Computed values

At the r²SCAN level, orthorhombic Ba1 F1 H1 Se1 [Amm2, orthorhombic] shows a Ba-site Vzz of 15.4 ×10²¹ V/m², an EFG asymmetry (Ba) of 0.20, a magnitude of e²qQ/h at the Ba site of 87.8 MHz, a max. NQR freq. (Ba) of 44.2 MHz, a H-site Vzz of 1.71 ×10²¹ V/m² and an EFG asymmetry (H) of 0.00.
At the HSE06 level, a (001) thin film of In1 Sn2 (about 7 Å thick, with Pb for the outermost Sn) (remark: doubtful) shows a density of states N(E) averaged over approximately EF ± 0.2 eV of 0.573 states/eV per atom.
According to r²SCAN+rVV10, orthorhombic Ag2 Ba1 Ge1 Te4 [I222, orthorhombic] has a first-neighbor distance r(Ge–Te) of 2.59 angstrom, a first-neighbor distance r(Ag–Te) of 2.73 angstrom and a first-neighbor distance r(Ba–Te) of 3.59 angstrom.
At the r²SCAN+rVV10 level, a NiB(010)/4H SiC(10-10) junction (remark: this method failed a lab check: work of separation) shows a work of separation of 2.78 J m-2.
At the HSE06 level, M-YTaO4 [C2/c] shows a calculated bandgap energy of 5.7 eV. In the lab, YTaO4 (C2/c) shows a band gap of 5.0 eV (transmittance).
At the r²SCAN level, hexagonal As2 Sc6 Zn1 [P-62m, hexagonal] shows a position of the reflectivity dip of 460 nm and a reflectivity at the dip wavelength of 33 %.
At the r²SCAN level, Ti4InAlC2 [P-6m2] shows a G of 115 GPa, an E-modulus of 271 GPa, a Poisson ratio of 0.18, a D_calc of 5.14 g cm⁻³, a bulk modulus of elasticity of 142 GPa and a universal anisotropy factor AU of 0.04.
At the r²SCAN level, tetragonal La2 Mn1 Pt4 Si3 [P-4m2, tetragonal] shows a calculated bandgap energy of 0.0 eV.
At the HSE06 level, a Cl interstitial defect (Clᵢ) in hexagonal La₂O₃ [P-3m1, trigonal] shows an acceptor ionization energy (0/-) of 2.28 eV and a (0/-) thermodynamic transition level below the conduction band edge of 3.00 eV.
According to r²SCAN+rVV10, orthorhombic Ag1 Na1 Se2 Tl2 [Ibam, orthorhombic] has an avg. Bader charge (Na) of 0.82 e, an avg. Bader charge (Tl) of 0.47 e, an avg. Bader charge (Ag) of 0.23 e and an avg. Bader charge (Se) of -1.00 e.
At the HSE06 + spin-orbit coupling level, p-type conduction in tetragonal B4 H16 Li1 Y1 [P-42m, tetragonal] shows a maximum power factor per unit relaxation time (PF/τ) at 300 K of 16 ×10¹⁰ W/(m K² s), a maximum power factor per unit relaxation time (PF/τ) at 600 K of 29 ×10¹⁰ W/(m K² s) and a maximum power factor per unit relaxation time (PF/τ) at 900 K of 36 ×10¹⁰ W/(m K² s).
At the r²SCAN level, the (201) surface of AlTi2AsO8 [C222] shows a surface energy σ of 1.1 J m-2.
At the HSE06 level, La2AcMnPO3Te [P4/nmm] shows a volume of 21 A^3/atom.
According to SevenNet-0 (machine-learned potential), tetragonal Ag2 Al1 B1 O4 [I-4, tetragonal] has a volume of 11 A^3/atom.
According to r²SCAN, the orthorhombic Ir5 Mo1(151) surface [Cmmm, orthorhombic] has a workfunction of 5.1 eV.
According to r²SCAN+U, monoclinic Mn1 O8 P2 V1 [P2₁/m, monoclinic] has an E_f of -2.4 eV per atom.
According to r²SCAN+rVV10 with HSE06 band edges, S on the Sb site (S(Sb)) in triclinic Rb1 S2 Sb1 [P-1, triclinic] (site 2i at 0.31 0.42 0.85) has a PL FWHM (300 K, electron capture, initial charge 0) of 0.38 eV.
According to r²SCAN+U, monoclinic Fe1 O6 Sr1 Te1 [C2, monoclinic] has a magnetic moment of 0.4 μB/atom.
At the PBEsol level, rhombohedral ordered Ba₂NCl₀.₅I₀.₅ [R-3m, rhombohedral] shows a volume of 29 A^3/atom.
According to r²SCAN, B replacing Te (B(Te)) in rock-salt GaTe [Fm-3m, cubic] (1 in 16) has a lattice parameter a of 5.787 angstrom, an average bond length at the dopant site (6 nearest neighbors) of 2.305 angstrom and a ΔV/V (per-atom volumes) of -3.917 %.
At the r²SCAN+rVV10 with HSE06 band edges level, Pm-3m KHgF3(110) on Fm-3m ZrO2(110) shows a valence band offset (film relative to the substrate) of 0.39 eV and a conduction band offset (film relative to the substrate) of -2.44 eV.
According to r²SCAN, hexagonal As3 In1 Ti4 [P6₃/mmc, hexagonal] (+3% biaxial strain in the (11-20) plane, other dimensions held) has a calculated bandgap energy of 0.0 eV.
According to PBEsol, monoclinic As2 Au1 Ge1 [C2/m, monoclinic] (at 10 GPa) (remark: without LO-TO splitting) has a highest Γ-point phonon frequency of 217 cm^-1.
At the MACE-MPA-0 (machine-learned potential) level, kappa-Co3AlC [Pm-3m] shows a frequency of the lowest Γ-point optical mode (negative values denote imaginary frequencies) of 117.0 cm^-1.